Q: What does r2SCAN give for CoTaTi [Fmmm, no. 69]?
A: The bulk modulus B is 181 GPa.

Q: What does r2SCAN give for brookite (TiO2)?
A: The bulk modulus B is 216 GPa.
Measurements on TiO2 (phase not stated) find a bulk modulus of 215 GPa.

Q: What does r2SCAN+rVV10 give for ZrS2 [P63/mmc, no. 194]?
A: The bulk modulus B is 21.9 GPa.
In the lab, ZrS2 (P-3m1) shows a bulk modulus of 32.7 GPa (powder, synchrotron XRD without pressure medium).

Task: estimate the r2SCAN+U result for V2ScSr3O9 [P-3m1, no. 164].
Answer: bulk modulus B 174 GPa

Q: What does r2SCAN+U give for Mo3Ba4O10 [C2/m, no. 12]?
A: The bulk modulus B is 144 GPa.

Q: What does r2SCAN give for CuIrNbMg [F-43m, no. 216]?
A: The bulk modulus B is 176 GPa.

Q: What does r2SCAN give for Rh4Sr2GeSb3 [P-4m2, no. 115]?
A: The bulk modulus B is 97.3 GPa.

Task: estimate the r2SCAN result for LuBiO3 [R-3].
Answer: bulk modulus B 85.9 GPa

Q: What does r2SCAN give for TaZrN3 [Pnma, no. 62]?
A: The bulk modulus B is 260 GPa.

Task: estimate the r2SCAN result for Sn3Ho2Pb3S12 [Pmc21, no. 26].
Answer: bulk modulus B 55.7 GPa